ClNiO3Sr2, film with its surfaces parallel to the (100) planes, approximately 8 Å thick, with V on the outermost Ni sites | optPBE-vdW | net spin moment 0.2 μB per atom
LuFe2O4 (R-3m) | BEEF-vdW (remark: in its own antiferromagnetic order) | net spin moment 0.0 μB per atom; vs expt.: saturation moment per atom = 0.4143 μB (charge-ordered layered rhombohedral-derived, magnetisation)
Ag2Be2F7 (C2/m, No. 12) | r²SCAN | net spin moment 0.0 μB per atom
GaAlF4 (Cc) | r²SCAN | net spin moment 0.0 μB per atom
Al2Cr4Se9 (P-3c1, No. 165) | r²SCAN | net spin moment 0.8 μB per atom
Au4Co3CuIn4 (P2/m, No. 10) | vdW-DF-cx | net spin moment 0.2 μB per atom
Al6CuNiTi4 (P-3m1, No. 164) | r²SCAN | net spin moment 0.3 μB per atom
hexagonal NbSi2 | rev-vdW-DF2 | net spin moment 0.0 μB per atom